First-principles data

Nb₄MnRu₅ (C2/m, monoclinic); r²SCAN; Curie point: 324 K; magnetic transition temperature (MFA): 429 K; ΘCW: 429 K; spin wave (SW) bandwidth WSW: 135 meV
VNiRuGe (I4̄m2, tetragonal); r²SCAN; Curie point: 139 K; magnetic transition temperature (MFA): 159 K; ΘCW: 159 K; spin wave (SW) bandwidth WSW: 111 meV
Hf₆MnGe₂ (P6̄2m, hexagonal); r²SCAN; Curie point: 315 K; magnetic transition temperature (MFA): 505 K; ΘCW: 505 K; spin wave (SW) bandwidth WSW: 182 meV
V₃Cr₂Au (P4/mmm, tetragonal); r²SCAN; Curie point: 1510 K; magnetic transition temperature (MFA): 2260 K; ΘCW: -3710 K; spin wave (SW) bandwidth WSW: 762 meV
CsBaMnS₄ (P2₁/m, monoclinic); r2SCAN+rVV10; Curie point: 20 K; magnetic transition temperature (MFA): 38 K; ΘCW: 38 K; spin wave (SW) bandwidth WSW: 24 meV
CsMnF₄ (P4/n, tetragonal); r2SCAN+U; Curie point: 60 K; magnetic transition temperature (MFA): 147 K; ΘCW: 147 K; spin wave (SW) bandwidth WSW: 37 meV [measured: Curie temperature = 18.9 K; CsMnF4 (phase not stated): Curie-Weiss temperature = 27 K (powder, magnetic susceptibility)]
Ni₂VGe (P4/mmm, tetragonal); r²SCAN; Curie point: 401 K; magnetic transition temperature (MFA): 495 K; ΘCW: 495 K; spin wave (SW) bandwidth WSW: 231 meV
NaFeTc2O8 (C2/m); r²SCAN; Curie point: 337 K; magnetic transition temperature (MFA): 550 K; ΘCW: 550 K; spin wave (SW) bandwidth WSW: 140 meV
LiTiV2O6 (P1); r2SCAN+U; Curie point: 88 K; magnetic transition temperature (MFA): 136 K; ΘCW: 108 K; spin wave (SW) bandwidth WSW: 105 meV; spin-wave stiffness constant D: 82 meV Å²; exchange constant A: 0.99 pJ/m
Ti₄Co₂Pt₃ (P3̄m1, trigonal); r²SCAN; Curie point: 98 K; magnetic transition temperature (MFA): 114 K; ΘCW: 114 K; spin wave (SW) bandwidth WSW: 53 meV
SrYOsO6 (P-31c); r²SCAN; Curie point: 172 K; magnetic transition temperature (MFA): 228 K; ΘCW: 228 K; spin wave (SW) bandwidth WSW: 177 meV
YTiSi2O7 (C2); r2SCAN+U; Curie point: 0.89 K; magnetic transition temperature (MFA): 1.2 K; ΘCW: 1.2 K; spin wave (SW) bandwidth WSW: 1.4 meV; spin-wave stiffness constant D: 2.8 meV Å²; exchange constant A: 0.01 pJ/m